{"formula": "NbGaCoS4", "sg": "P-3m1, #164", "xc": "r2SCAN+rVV10", "net magnetic moment μ [Bohr magnetons per atom]": 0.09}
{"formula": "BaNiOsO6", "sg": "P312", "xc": "r2SCAN meta-GGA", "remark": "the magnetic order is undecided", "net magnetic moment μ [Bohr magnetons per atom]": 0.22}
{"formula": "Ni3PdFe3Co", "sg": "Imm2, #44", "xc": "OFR2", "net magnetic moment μ [Bohr magnetons per atom]": 1.53}
{"formula": "Ni2CaTeO6", "sg": "R3, #146", "xc": "r2SCAN+U", "net magnetic moment μ [Bohr magnetons per atom]": 0.00}
{"formula": "IrLi2Na2O4", "sg": "C2/m, #12", "xc": "TASK", "net magnetic moment μ [Bohr magnetons per atom]": 0.11}
{"formula": "Tl2Nb4C3", "sg": "P-3m1, #164", "xc": "r2SCAN+rVV10", "net magnetic moment μ [Bohr magnetons per atom]": 0.00}
{"formula": "Ni8FeGe2", "sg": "Immm, #71", "xc": "r2SCAN meta-GGA", "net magnetic moment μ [Bohr magnetons per atom]": 0.00}
{"formula": "Co2TiGe", "sg": "Fm-3m, #225", "case": "+2% biaxial strain in the (110) plane", "xc": "r2SCAN meta-GGA", "net magnetic moment μ [Bohr magnetons per atom]": 0.50, "lab value": "Co2TiGe (Fm-3m): net moment 0.497 μB/atom (roughly, at 2 K, by SQUID magnetometry, on a polycrystal)"}